Computed values

Q: What does r2SCAN+rVV10 give for Ta3Se8Br6 (P-1)?
A: The calculated Eg^SOC is 0.00 eV.

Q: What does r2SCAN+rVV10 give for spinel Rb2HgC4N4?
A: The shortest C–N bond length is 1.16 Å, the shortest Hg–C bond length is 2.19 Å and the shortest Rb–N bond length is 3.01 Å.

Task: estimate the r2SCAN+U result for CoTi2O2(PO4)2 (P21/c).
Answer: bulk modulus B 105 GPa

Q: What does r2SCAN give for Ga3PtBa (I4mm)?
A: The imaginary part of the interband dielectric function at 0.5 eV is 49, the imaginary part of the interband dielectric function at 0.75 eV is 37, the imaginary part of the interband dielectric function at 1 eV is 32, the imaginary part of the interband dielectric function at 1.25 eV is 38, the imaginary part of the interband dielectric function at 1.5 eV is 32 and the imaginary part of the interband dielectric function at 2 eV is 15.

Task: estimate the r2SCAN+rVV10 result for YLaAs2 (P4/mmm).
Answer: La 5d PDOS at EF (states/eV/La atom) 0.050, La 4f PDOS at EF (states/eV/La atom) 0.015, Y 4d PDOS at EF (states/eV/Y atom) 0.047, As 4s PDOS at EF (states/eV/As atom) 0.00 and As 4p PDOS at EF (states/eV/As atom) 0.052

Task: estimate the r2SCAN result for RhSi2 (Cmce).
Answer: mean Rh Bader volume 17.9 Å³ and mean Si Bader volume 12.7 Å³

Task: estimate the r2SCAN+rVV10 result for the point defect Al_Ga (next to 4 Co and 4 Fe) in Ga4Co3Fe (P4/mmm) (dopant: Al, 25%) (remark: doubtful: it relaxed to a cell whose proportions differ from the given one's by over 8%).
Answer: electronic density of states near the Fermi level (within about 0.4 eV) 0.464 states/eV per atom, DOS spin polarization near EF -11.81 %, total spin moment per cell 2.842 μB and highest spin moment of any atom 2.550 μB

Q: What does HSE12 give for Gd2Si2O7 (C2/m)?
A: The calculated energy gap is 6.80 eV.

Q: What does r2SCAN+rVV10 give for C13H13AgN4O3S (P-1)?
A: The elastic stiffness C11 is 20.2 GPa, the elastic stiffness C12 is 14.5 GPa, the elastic stiffness C13 is 18.7 GPa, the elastic stiffness C22 is 26.2 GPa, the elastic stiffness C23 is 16.7 GPa and the elastic stiffness C33 is 30.6 GPa.

Task: estimate the r2SCAN result for HgCu2SiSeTe3 (Cm).
Answer: lowest optical-branch frequency at the BZ center (negative for an imaginary mode) 31.37 cm-1

Q: What does r2SCANh give for ilmenite-type BiNaO3?
A: The average volume per atom is 14.2 Å³ per atom.
Experiment gives it a volume of 14.30 Å³/atom (diffraction).

Q: What does r2SCAN+rVV10 give for LuOI (P4/nmm)?
A: The I 5p orbital occupancy per atom is 5.3 and the I 5p-band center vs. VBM (occupied states) is -1.68 eV.

Task: estimate the r2SCAN result for BiPtPd14 (Amm2).
Answer: Pd 4d PDOS at EF (states/eV/Pd atom) 1.34, Pt 5d PDOS at EF (states/eV/Pt atom) 1.20, Bi 6s PDOS at EF (states/eV/Bi atom) 0.11 and Bi 6p PDOS at EF (states/eV/Bi atom) 0.23

Task: estimate the r2SCAN+rVV10 result for Be2TlLiCl6 (C2/c).
Answer: average volume per atom 24.0 Å³ per atom

Task: estimate the BLYP+D3(BJ)-ATM result for Zn3BeTe4 (P-43m) (under biaxial strain of -3% in the (001) plane).
Answer: low-frequency dielectric constant 10.5

Q: What does r2SCAN with HSE06's shift give for melt-quenched amorphous 59.8ZnO-8.7In2O3-16.3SnO2-15.2SiO2 (mol%) (remark: a learned potential made the glass)?
A: The n at 633 nm is 1.946.